Within PBE+D3(BJ), BaCl2 (#225) (keeping the SrCl2 lattice) is found to have a polycrystalline Poisson's ratio ν (Hill average) of 0.388, a polycrystalline longitudinal sound velocity of 4.307 km/s, a polycrystalline transverse sound velocity of 1.845 km/s and a Debye temperature from elastic constants of 204.4 K. InPt2Zr2 (#136) was studied in r2SCAN meta-GGA, where its atomic volume equals 19.4 Å3/atom. Within r2SCAN meta-GGA, Mn3Ge2Sb (#63) is found to have a D_calc of 6.67 g/cm^3, a formation energy with respect to competing phases of 31 meV/atom, an energy of cohesion of 3.48 eV per atom and a DOS at the Fermi level of 0.32 per eV per atom. Within DFT (PBE), spinel CdAl2O4 (Fd-3m) is found to have a formation energy from the elements of -2.41 eV per atom. In the lab, it shows a formation enthalpy of -1917 kJ/mol (298 K, Kubaschewski's thermochemical tables). Al2OsThP (#107) was studied in r2SCAN meta-GGA, where its total magnetic moment per atom equals 0.00 μB/atom. The (001) surface plane of B19 PtV was studied in r2SCAN+rVV10, where its WF equals 4.94 eV. Within r2SCAN+rVV10, SnTa2O6 (P-31m) is found to have a D_calc of 7.68 g/cm^3, a formation energy with respect to competing phases of 108 meV/atom and an energy of cohesion of 6.82 eV per atom. cristobalite-type BAsO4 (#82) was studied in r2SCAN meta-GGA, where its formation energy from the elements equals -1.85 eV per atom.